{"formula": "AlAsBe4Se4", "sg": "Cmc21, No. 36", "xc": "HSE", "magnetization M [μB/atom]": 0.0}
{"formula": "CaRhPN", "sg": "P4/nmm", "xc": "r²SCAN", "wavelength at the reflectance minimum [nm]": 630, "reflectivity at the dip [%]": 20}
{"formula": "cubic BaMoO3", "xc": "r2SCAN+rVV10", "calculated band gap E_g [eV]": 0.0}
{"formula": "KMnS3U", "sg": "Cmcm, No. 63", "xc": "r²SCAN", "on-site magnetic moment m_Mn [μ_B]": 3.85, "on-site magnetic moment m_U [μ_B]": -2.26}
{"formula": "C6H12FeN8O8", "sg": "P-1", "xc": "r2SCAN+rVV10", "magnetization M [μB/atom]": 0.0}
{"formula": "R-Nb2O5", "sg": "C2/m, No. 12", "case": "+1.2% uniaxial deformation along [001]", "lab value": "unstrained Nb2O5 (C2/m): volume = 14.64 Å³/atom (diffraction)", "xc": "vdW-DF3-opt1", "V/N [A^3/atom]": 14}
{"formula": "As2Sb3Sc6Te", "sg": "C2/m, No. 12", "xc": "r²SCAN", "real part of the relative permittivity at 633 nm": 8.2, "ε_2 at 633 nm": 13}
{"formula": "Sr6IrCu", "sg": "C2/m", "xc": "r2SCAN+rVV10", "plasma energy [eV]": 2.51, "root mean square (RMS) electron velocity on the Fermi surface [×10⁵ m/s]": 3.95, "ρλ [×10⁻¹⁶ Ω m²]": 32.2, "ħω_p,min [eV]": 2.34, "largest principal plasma frequency [eV]": 2.70, "ρ × λ (best axis) [×10⁻¹⁶ Ω m²]": 26.5}